Calculated properties

Within DFT-r2SCAN, tetragonal CuPd9Cr2 [P4/mmm, tetragonal] is found to have a log moment slope with log volume of 0.59 and a hydrostatic bulk modulus of 171 GPa. Fe5Se4 [I4/m] was studied in DFT-r2SCAN, where its log moment slope with log volume equals 0.41 and its hydrostatic bulk modulus equals 59.2 GPa. tetragonal AuPd2Co [P4/mmm, tetragonal] was studied in DFT-r2SCAN, where its log moment slope with log volume equals -0.03 and its hydrostatic bulk modulus equals 160 GPa. Within DFT-r2SCAN, triclinic Cr6CN [P-1, triclinic] is found to have a log moment slope with log volume of 1.95. monoclinic Al2Pd3Ti4 [C2/m, monoclinic] was studied in DFT-r2SCAN, where its log moment slope with log volume equals 1.78 and its hydrostatic bulk modulus equals 140 GPa. orthorhombic AlFeCrB2 [Amm2, orthorhombic] was studied in DFT-r2SCAN, where its log moment slope with log volume equals 2.72 and its hydrostatic bulk modulus equals 217 GPa. rutile VO2 [P42/mnm, tetragonal] was studied in r2SCAN+U, where its log moment slope with log volume equals 0.70 and its hydrostatic bulk modulus equals 209 GPa. Experimentally, VO2 (monoclinic M1, P21/c) has a bulk modulus of 213 GPa (300 K, high-pressure powder XRD). Within DFT-r2SCAN, tetragonal In2Sc5Sb [I4/mcm, tetragonal] is found to have a log moment slope with log volume of -0.34 and a hydrostatic bulk modulus of 68.2 GPa. Within DFT-r2SCAN, TiV2Ir [Ama2] is found to have a log moment slope with log volume of 11.6 and a hydrostatic bulk modulus of 217 GPa. Within r2SCAN+U, MnPdIrO6 [P-31c] is found to have a log moment slope with log volume of 1.22 and a hydrostatic bulk modulus of 101 GPa. monoclinic EuNaO2 [C2/c, monoclinic] was studied in DFT-r2SCAN, where its log moment slope with log volume equals 0.06 and its hydrostatic bulk modulus equals 80.9 GPa. Within DFT-r2SCAN, Mn3Si [Pm-3n] is found to have a log moment slope with log volume of 1.40 and a hydrostatic bulk modulus of 80.9 GPa. Mn10Ge3Si3 [P-62m] was studied in DFT-r2SCAN, where its log moment slope with log volume equals 0.81 and its hydrostatic bulk modulus equals 127 GPa. Within DFT-r2SCAN, cubic ordered Ti3In0.5Ga0.5 [Pm-3, cubic] is found to have a log moment slope with log volume of 3.54. tetragonal ZnRh5Mn2B2 [P4/mbm, tetragonal] was studied in DFT-r2SCAN, where its log moment slope with log volume equals 0.35 and its hydrostatic bulk modulus equals 205 GPa. MgZn2Fe3O8 [R-3m] was studied in r2SCAN+U, where its log moment slope with log volume equals 0.03 and its hydrostatic bulk modulus equals 174 GPa. Within DFT-r2SCAN, orthorhombic CoFe5 [Cmmm, orthorhombic] is found to have a log moment slope with log volume of 0.47 and a hydrostatic bulk modulus of 191 GPa. Within DFT-r2SCAN, tetragonal In8PtCe2 [P4/mmm, tetragonal] is found to have a log moment slope with log volume of 0.68 and a hydrostatic bulk modulus of 65.6 GPa. Within DFT-r2SCAN, hexagonal NiSc6Si2 [P-62m, hexagonal] is found to have a log moment slope with log volume of -0.27 and a hydrostatic bulk modulus of 83.8 GPa. ScZrNiIr [F-43m] was studied in DFT-r2SCAN, where its log moment slope with log volume equals 6.00 and its hydrostatic bulk modulus equals 158 GPa. WMn4Al3 [P4/mmm] was studied in DFT-r2SCAN, where its log moment slope with log volume equals 1.25 and its hydrostatic bulk modulus equals 142 GPa. tetragonal Ir2RuFe [P4/mmm, tetragonal] was studied in DFT-r2SCAN, where its log moment slope with log volume equals 0.89 and its hydrostatic bulk modulus equals 293 GPa. orthorhombic Pt3Co3Ti2 [Pmmm, orthorhombic] was studied in DFT-r2SCAN, where its log moment slope with log volume equals 1.84 and its hydrostatic bulk modulus equals 214 GPa. Within DFT-r2SCAN, orthorhombic Pt4RhFe5 [Pmmm, orthorhombic] is found to have a log moment slope with log volume of 0.44 and a hydrostatic bulk modulus of 215 GPa.